Calculated properties

rock-salt PbSe (Fm-3m) was studied in TPSS (remark: without LO-TO splitting), where its top zone-centre optical mode equals 54 cm⁻¹. Experimentally, it has a zone-centre TO phonon of 44 cm⁻¹ (NaCl type, 77 K).
Within PBEsol+DMFT at 600 K, Co3OF4 (Cmcm) (double counting: following, kelvin: 600) is found to have a percentage of magnetic-ion-derived states at the poorer edge of the DMFT gap E_g, reported as 0 if E_g is zero or set by a wide band of 0.0 % and a mean long-time local moment on cobalt in dynamical mean-field theory of 2.9 μB.
Within GGA-PBE, CaPd2Ga2 (I4/mmm) (wavelength: 633, thickness: 10) is found to have a smallest eigenvalue of the plasma frequency tensor of 4.86 eV, a reflectivity at 633 nm of 74 %, a plasmonic quality factor −ε_1/ε_2 at 633 nm of 1.36, a color coordinate L* of 85, a CIELAB a* of 1 and a colour coordinate b* of 18.
Ti2Be3Ge (R-3m) was studied in r²SCAN, where its net magnetic moment μ equals 0.0 μB/atom.
The (010) face of Li3AlGa2S3Se3 (Cm) (5.5 Å thick film) was studied in LDA, where its surface ionization potential equals 5.3 eV.
Within LDA, a two-dimensional structure of r-BN (R3m) (layer count 2) (remark: doubtful) is found to have a CBM depth below vacuum of 1.8 eV. Experimentally, BN (cubic, F-43m) has a surface electron affinity of -0.3 eV.
Within r2SCAN, of the electrons alone, LiLuHfTe4 (P2/m) is found to have a n of 3.258 and a birefringence δ of 0.952.
Within r2SCAN+U, FeO (I4_1/acd) is found to have a mean atomic volume of 12 Å3/atom. In experiments on FeO (R-3m), the volume is 10.07 Å³/atom (8 K, diffraction).
Ca6La6O3(BO3)8 (P-62m) was studied in r²SCAN, where its net magnetic moment μ equals 0.0 μB/atom.
UWB4 (Pbam) was studied in r²SCAN (remark: the magnetic order is undecided), where its net magnetic moment μ equals 0.3 μB/atom.
Within r2SCAN+U, SrFe2Si2O8 (P1) is found to have a density of 3.61 g cm⁻³.
Within r²SCAN, PdPt3S4 (Fmmm) is found to have a net magnetic moment μ of 0.0 μB/atom.